First-principles data

Ni3Cu2 in R-3m
functional: r2SCAN meta-GGA
electric field gradient (EFG) Vzz at copper nuclei: -0.17 ×10²¹ V/m²
Cu-site field-gradient asymmetry parameter: 0.00
absolute value of the nuclear quadrupole coupling constant of copper: 0.886 MHz
highest Cu NQR frequency: 0.443 MHz

Tl2CdTiO4 in Pmn2_1
functional: r2SCAN+rVV10
electric field gradient (EFG) Vzz at thallium nuclei: -16.3 ×10²¹ V/m²
Tl-site field-gradient asymmetry parameter: 0.29
electric field gradient (EFG) Vzz at cadmium nuclei: -8.27 ×10²¹ V/m²
Cd-site field-gradient asymmetry parameter: 0.66
electric field gradient (EFG) Vzz at titanium nuclei: 2.11 ×10²¹ V/m²
Ti-site field-gradient asymmetry parameter: 0.69

MnPtGe in Pnma
functional: r2SCAN meta-GGA
electric field gradient (EFG) Vzz at manganese nuclei: 2.67 ×10²¹ V/m²
Mn-site field-gradient asymmetry parameter: 0.16
absolute value of the nuclear quadrupole coupling constant of manganese: 21.3 MHz
highest Mn NQR frequency: 6.37 MHz
electric field gradient (EFG) Vzz at germanium nuclei: 5.93 ×10²¹ V/m²
Ge-site field-gradient asymmetry parameter: 0.90

Fe2PdPt4Cu in P4mm
functional: r2SCAN meta-GGA
electric field gradient (EFG) Vzz at palladium nuclei: -1.15 ×10²¹ V/m²
Pd-site field-gradient asymmetry parameter: 0.00
absolute value of the nuclear quadrupole coupling constant of palladium: 18.3 MHz
highest Pd NQR frequency: 5.49 MHz
electric field gradient (EFG) Vzz at copper nuclei: -0.65 ×10²¹ V/m²
Cu-site field-gradient asymmetry parameter: 0.00

Ca2YbSb2 in P-3m1
functional: r2SCAN+rVV10
electric field gradient (EFG) Vzz at calcium nuclei: 0.89 ×10²¹ V/m²
Ca-site field-gradient asymmetry parameter: 0.00
absolute value of the nuclear quadrupole coupling constant of calcium: 0.880 MHz
highest Ca NQR frequency: 0.189 MHz
electric field gradient (EFG) Vzz at antimony nuclei: 1.36 ×10²¹ V/m²
Sb-site field-gradient asymmetry parameter: 0.00

Ra3CdSi2O8 in P-3m1
functional: r2SCAN meta-GGA
electric field gradient (EFG) Vzz at cadmium nuclei: -2.03 ×10²¹ V/m²
Cd-site field-gradient asymmetry parameter: 0.00
electric field gradient (EFG) Vzz at silicon nuclei: -2.48 ×10²¹ V/m²
Si-site field-gradient asymmetry parameter: 0.00

Sr3Pd2Zn2P4 in P-3m1
functional: r2SCAN meta-GGA
electric field gradient (EFG) Vzz at zinc nuclei: 0.61 ×10²¹ V/m²
Zn-site field-gradient asymmetry parameter: 0.00
absolute value of the nuclear quadrupole coupling constant of zinc: 1.80 MHz
highest Zn NQR frequency: 0.539 MHz

LaAu2ZnAl2 in P-3m1
functional: r2SCAN meta-GGA
electric field gradient (EFG) Vzz at lanthanum nuclei: -2.84 ×10²¹ V/m²
La-site field-gradient asymmetry parameter: 0.00
absolute value of the nuclear quadrupole coupling constant of lanthanum: 14.2 MHz
highest La NQR frequency: 3.04 MHz
electric field gradient (EFG) Vzz at zinc nuclei: -0.51 ×10²¹ V/m²
Zn-site field-gradient asymmetry parameter: 0.00

K2NiF4-type Cs2AgF4 in I4/mmm
functional: r2SCAN meta-GGA
electric field gradient (EFG) Vzz at cesium nuclei: -1.17 ×10²¹ V/m²
Cs-site field-gradient asymmetry parameter: 0.00
absolute value of the nuclear quadrupole coupling constant of cesium: 0.097 MHz
highest Cs NQR frequency: 0.021 MHz
electric field gradient (EFG) Vzz at silver nuclei: 6.80 ×10²¹ V/m²
Ag-site field-gradient asymmetry parameter: 0.00

Sc3NiIr in Pmmn
functional: r2SCAN meta-GGA
electric field gradient (EFG) Vzz at nickel nuclei: -0.89 ×10²¹ V/m²
Ni-site field-gradient asymmetry parameter: 0.13
absolute value of the nuclear quadrupole coupling constant of nickel: 3.49 MHz
highest Ni NQR frequency: 1.75 MHz

La6Si2PBr3 in C2/m
functional: r2SCAN+rVV10
electric field gradient (EFG) Vzz at silicon nuclei: 0.95 ×10²¹ V/m²
Si-site field-gradient asymmetry parameter: 0.01
electric field gradient (EFG) Vzz at phosphorus nuclei: 1.37 ×10²¹ V/m²
P-site field-gradient asymmetry parameter: 0.03

Sc3MoB7 in Cmcm
functional: r2SCAN meta-GGA
electric field gradient (EFG) Vzz at molybdenum nuclei: 12.9 ×10²¹ V/m²
Mo-site field-gradient asymmetry parameter: 0.34
absolute value of the nuclear quadrupole coupling constant of molybdenum: 6.85 MHz
highest Mo NQR frequency: 2.01 MHz

strontium tungsten oxide in Cmc2_1
functional: r2SCAN meta-GGA
electric field gradient (EFG) Vzz at strontium nuclei: 8.05 ×10²¹ V/m²
Sr-site field-gradient asymmetry parameter: 0.32
absolute value of the nuclear quadrupole coupling constant of strontium: 59.3 MHz
highest Sr NQR frequency: 9.81 MHz
electric field gradient (EFG) Vzz at tungsten nuclei: -39.2 ×10²¹ V/m²
W-site field-gradient asymmetry parameter: 0.03
lab value: SrWO4 (I41/a): quadrupole coupling = 22.4 MHz (for Sr, for ⁸⁷Sr, by nuclear magnetic resonance, on a powder)

Au4InBi in Cmcm
functional: r2SCAN meta-GGA
electric field gradient (EFG) Vzz at indium nuclei: 5.19 ×10²¹ V/m²
In-site field-gradient asymmetry parameter: 0.30
absolute value of the nuclear quadrupole coupling constant of indium: 96.8 MHz
highest In NQR frequency: 16.0 MHz
electric field gradient (EFG) Vzz at bismuth nuclei: 9.78 ×10²¹ V/m²

V4GaAsN2 in P-6m2
functional: r2SCAN meta-GGA
electric field gradient (EFG) Vzz at gallium nuclei: -14.5 ×10²¹ V/m²
Ga-site field-gradient asymmetry parameter: 0.00
absolute value of the nuclear quadrupole coupling constant of gallium: 60.1 MHz
highest Ga NQR frequency: 30.1 MHz
electric field gradient (EFG) Vzz at arsenic nuclei: -11.9 ×10²¹ V/m²
As-site field-gradient asymmetry parameter: 0.00

Ba5As3H in P6_3/mcm
functional: r2SCAN+rVV10
electric field gradient (EFG) Vzz at arsenic nuclei: 6.14 ×10²¹ V/m²
As-site field-gradient asymmetry parameter: 0.13
absolute value of the nuclear quadrupole coupling constant of arsenic: 46.2 MHz
highest As NQR frequency: 23.1 MHz
electric field gradient (EFG) Vzz at hydrogen nuclei: 0.034 ×10²¹ V/m²
H-site field-gradient asymmetry parameter: 0.00